Simulation summary

When Cu3Au-type Pd3Sn is calculated with r²SCAN, the total magnetic moment per atom is 0.0 μB/atom.
When monoclinic As2Te3 is calculated with r2SCAN+D4, averaged at 300 K, the avg. mh* is 0.36 mₑ. When it is measured, the hole mass is 0.5 m_e.
When BaMnFe4O8 (space group P3) is calculated with r2SCAN+U, the ρ is 5.11 g/cm^3 and the energy relative to the most stable decomposition products is 49 meV per atom.
We ran r²SCAN on LiLa3Se5 (space group P63/mcm) and found that its total magnetic moment per atom is 0.0 μB/atom.
When AcGaGeO5 (space group Pbam) is calculated with r²SCAN, the electron density-of-states effective mass is 0.31 mₑ, the smallest principal value of the conduction-band effective mass tensor is 0.30 mₑ, the electron effective mass in the heaviest direction is 0.33 mₑ, the energy of the next band above the CBM at the same k-point, relative to the CBM is 2.26 eV, the hole DOS mass is 1.76 mₑ and the smallest principal effective mass of holes is 0.98 mₑ.
We ran isotropic Eliashberg theory in PBEsol on Ir3Si (space group I4/mcm) and found that its superconducting Tc within the isotropic approximation to Eliashberg theory is 1.0 K.
When BiScSTe2 (space group R3m) is calculated with PW91, the effective mass of electrons is 0.67 mₑ.
When YSc3InN5 (space group I4mm) is calculated with PET-OMat-S+D3(BJ) (machine-learned potential), the volume is 12 A^3/atom.
We ran r2SCAN+U on Ni6U2O11 (space group P4/mmm) and found that its volume is 12 A^3/atom.
When GaBAs2 (space group P-4m2) (biaxial ε∥ = +1%, (001) plane) is calculated with GGA-PBEsol, the min. optical phonon freq. at Γ (imag. as negative) is 106.3 cm-1, the mean phonon thermal conductivity κph at a temperature of 300 K is 47.36 W/(m·K), the in-plane (⊥ c) lattice thermal conductivity at 300 K is 52.22 W/(m·K), the lattice thermal conductivity parallel to c (300 K) is 37.65 W/(m·K) and the isotropic average of the lattice thermal conductivity tensor at 300 K in the absence of isotopic disorder is 49.93 W/(m·K).
When ZrWC2 (space group P-6m2) is calculated with MACE-MPA-0 (machine-learned potential), the volume is 11 A^3/atom.
We ran HSE on MnPd2F6 (space group P-31m) and found that its volume is 13 A^3/atom.
When Ti6Mn7H3 (space group R32) is calculated with r²SCAN, the ρ is 5.60 g/cm^3, the atomization energy per atom is 3.80 eV per atom and the electronic density of states at the Fermi level N(EF) is 0.59 per eV per atom.
When Ti3IrSi4 (space group Pm) (biaxial ε∥ = +1.6%, (001) plane) is calculated with GGA-PBEsol, the calculated bandgap energy is 0.0 eV.
When CoNbTe2 (space group Cmce) is calculated with r²SCAN, the volume is 24 A^3/atom. When it is measured, the volume is 22.05 Å³/atom (diffraction).
We ran r²SCAN on BaLu2NiO5 (space group Immm) and found that its ρ is 8.81 g/cm^3, its energy relative to the most stable decomposition products is 28 meV per atom and its atomization energy per atom is 6.32 eV per atom.
We ran r²SCAN on Rb2LiFe2S4 (space group C2/m) and found that its ρ is 3.27 g/cm^3, its energy relative to the most stable decomposition products is 3 meV per atom and its atomization energy per atom is 3.80 eV per atom.
We ran PBEsol+DMFT at 600 K with a fixed double counting on Co2Pt (space group Cmcm) (double counting: fixed, kelvin: 600) and found that its magnetic-ion contribution to the states at the poorer edge of the DMFT gap (0 if there is no gap or a wide band sets it) is 0.0 %.
When ZrTiW2N4 (space group I-4m2) is calculated with GGA-PBE (remark: doubtful: it includes the strain energy of another functional's geometry), the E_f is -0.8 eV per atom.
When Sr3NiH2O3 (space group P4/mbm) is calculated with r²SCAN, the E_f is -2.0 eV per atom.
We ran r²SCAN on Cs4RbAu2Cl3 (space group P2/m) and found that its ε_elec from r2SCAN is 3.59.
When LaNi4Ga (space group P-6m2) is calculated with r²SCAN, the volume is 15 A^3/atom.
When A15 Cr3Ge is calculated with isotropic Eliashberg theory in PBEsol, the superconducting Tc within the isotropic approximation to Eliashberg theory is 0.6 K. In experiments on it, the superconducting temperature is 1.2 K (A15).
When K2Ti2Sn2O7 (space group P-3m1) is calculated with r2SCAN+rVV10, the volume is 18 A^3/atom.
When LiRhO2 (space group R-3m) is calculated with PW91, the calculated direct band gap is 1.144 eV.
When NaLiS (space group P4/nmm) is calculated with the Bethe-Salpeter equation (on r2SCAN's bands), the BSE binding energy of the lowest singlet exciton is 0.365 eV, the splitting between the lowest singlet and the lowest bright exciton is 0.000 meV, the total oscillator strength f_tot of the first bright exciton is 3.25 per nm³, the lowest bright exciton oscillator strength for optimally polarised light is 4.9 per nm³ and the singlet–triplet energy gap ΔEST is 56.4 meV.
When GaSb with Zn impurities at 10^20.6 cm⁻³, grown at 700 °C under conditions corresponding to 0.8 on a scale from anion-poor (0) to anion-rich (1) is calculated with VASP (PBEsol with hybrid band edges), the log10 p (cm^-3) is 20.57.
When CsGeCl3 (space group Cmc2_1) is calculated with r2SCAN+rVV10, the volume is 31 A^3/atom.
We ran r²SCAN on NaBrF2 (space group C2/m) and found that its ρ is 3.40 g/cm^3, its energy relative to the most stable decomposition products is 27 meV per atom and its atomization energy per atom is 2.84 eV per atom.
When ferroelectric LiNbO3 is calculated with r²SCAN, the shear modulus of elasticity is 67.1 GPa and the Young's modulus of elasticity is 169 GPa. Experiment gives LiNbO3 (R3c) a shear modulus of 68 GPa and a Young's modulus of 170 GPa.
We ran r²SCAN on LiScZrO4 (space group Pca21) and found that its ρ is 4.20 g/cm^3, its energy relative to the most stable decomposition products is 82 meV per atom and its atomization energy per atom is 6.61 eV per atom.
We ran HSE06, with the vacuum from r2SCAN+rVV10 on a (0001)-oriented surface of CdCl2 (space group P-3m1) and found that its HSE06 depth of the valence band maximum below the vacuum level is 8.89 eV and its surface EA (HSE06) is 3.89 eV.